Calculated properties

| Formula | Space group | System | Method | Result | measured |
|---|---|---|---|---|---|
| Sc₂SbSe | No. 187 | - | r²SCAN | plasma frequency ωp 3.31 eV; √⟨v_F²⟩ 4.61 ×10⁵ m/s; ρ·λ 21.1 ×10⁻¹⁶ Ω m²; minimum unscreened plasma frequency 3.13 eV; ħω_p (max) 3.64 eV; resistivity–mean free path product along the best axis 16.6 ×10⁻¹⁶ Ω m² | - |
| chromium(IV) oxide | No. 60 | - | r2SCAN+U | volume 9.4 Å³/atom | CrO2 (P42/mnm): volume 9.50 Å³/atom (diffraction) |
| Pt2CuIn | I4/mmm | - | r²SCAN | dNN(Pt–Cu) 2.76 angstrom; dNN(Pt–In) 2.76 angstrom | - |
| BaZnGa₆ | No. 123 | - | r²SCAN | Drude plasma frequency 5.3 eV; root mean square electron velocity on the Fermi surface 0.96 ×10⁶ m/s; D(EF) including both spins 0.24 per eV per atom; electron-phonon interaction constant λel-ph 0.47; electron-phonon coupling parameter for transport 0.48; phonon energy at which the cumulative transport electron-phonon coupling reaches half its total 11 meV | - |
| RbUCl₄ | No. 15 | - | r2SCAN+U | hull distance 86 meV per atom; volumetric mass density 3.99 g/cc | - |
| Mg₂Ge₃O₈ | No. 12 | Geᵢ, optimal growth conditions for forming the defect | r2SCAN with HSE06 band edges | formation energy (charge +4, Fermi level at VBM) -7.37 eV; formation energy (charge +2, Fermi level at VBM) -1.70 eV; formation energy (charge +1, Fermi level at VBM) 2.64 eV; formation energy (charge -1, Fermi level at VBM) 11.36 eV; formation energy (charge -2, Fermi level at VBM) 15.93 eV | - |
| MgB₉N | No. 166 | - | r²SCAN | centre of the most intense infrared absorption band 1084 1/cm; integrated IR intensity (strongest peak) 1512 km/mol; infrared intensity sum 3047 km/mol; highest polar longitudinal optical phonon frequency 1154 1/cm | - |
| CuGa₀.₁₂₅Al₀.₈₇₅Se₂ | No. 122 | random solid solution | HSE06 | calculated band gap Eg 2.11 eV | - |